Computed values

La2TiWS6 (P21/m, #11) by r2SCAN+rVV10 (remark: the magnetic order is undecided) => largest site-resolved magnetic moment 0.64 μ_B, saturation magnetic polarisation Js 0.05 T, absolute spin polarisation at the Fermi level 36 %
Fe5Co4Al (R-3m, #166) by DFT-r2SCAN => largest site-resolved magnetic moment 2.93 μ_B, saturation magnetic polarisation Js 2.01 T, absolute spin polarisation at the Fermi level 26 %, energy change from FM to the most stable non-FM ordering 69 meV per magnetic atom
Mn2Ga3AlO8 (R-3m) by r2SCAN+U => largest site-resolved magnetic moment 4.03 μ_B, saturation magnetic polarisation Js 0.00 T, energy change from FM to the most stable non-FM ordering -25 meV per magnetic atom
CaMn2GeN4 (P1, #1) by DFT-r2SCAN => largest site-resolved magnetic moment 3.54 μ_B, saturation magnetic polarisation Js 0.00 T, absolute spin polarisation at the Fermi level 0.00 %, energy change from FM to the most stable non-FM ordering -101 meV per magnetic atom
FeScSb2O6 (P-1, #2) by r2SCAN+U+rVV10 => largest site-resolved magnetic moment 3.42 μ_B, saturation magnetic polarisation Js 0.00 T, energy change from FM to the most stable non-FM ordering -15 meV per magnetic atom
molybdenum(III) oxide (Ia-3, #206) by r2SCAN+U => largest site-resolved magnetic moment 1.79 μ_B, saturation magnetic polarisation Js 0.00 T
chromium diboride (Pbam, #55) by DFT-r2SCAN => largest site-resolved magnetic moment 2.77 μ_B, saturation magnetic polarisation Js 0.00 T, absolute spin polarisation at the Fermi level 0.00 % [experiment: CrB2 (hexagonal C32 (AlB2-type), P6/mmm): ordered moment = 0.5 μB (single crystal, for Cr, neutron scattering)]
CuCrTeO6 (Pc, #7) by r2SCAN+U => largest site-resolved magnetic moment 1.79 μ_B, saturation magnetic polarisation Js 0.12 T, energy change from FM to the most stable non-FM ordering -22 meV per magnetic atom
Sr2Cu8Fe6O15 (C2, #5) by r2SCAN+U => largest site-resolved magnetic moment 3.69 μ_B, saturation magnetic polarisation Js 0.00 T, energy change from FM to the most stable non-FM ordering -263 meV per magnetic atom
Cu3WO6 (Pa-3, #205) by r2SCAN+U => largest site-resolved magnetic moment 0.68 μ_B, saturation magnetic polarisation Js 0.00 T, energy change from FM to the most stable non-FM ordering -15 meV per magnetic atom
TiCr2Ir3 (Cmcm) by DFT-r2SCAN => largest site-resolved magnetic moment 2.65 μ_B, saturation magnetic polarisation Js 0.00 T, absolute spin polarisation at the Fermi level 0.00 %, energy change from FM to the most stable non-FM ordering -196.7 meV per magnetic atom
TiVN2 (P63/mmc, #194) by DFT-r2SCAN => largest site-resolved magnetic moment 1.12 μ_B, saturation magnetic polarisation Js 0.00 T, absolute spin polarisation at the Fermi level 0.00 %, energy change from FM to the most stable non-FM ordering -119.3 meV per magnetic atom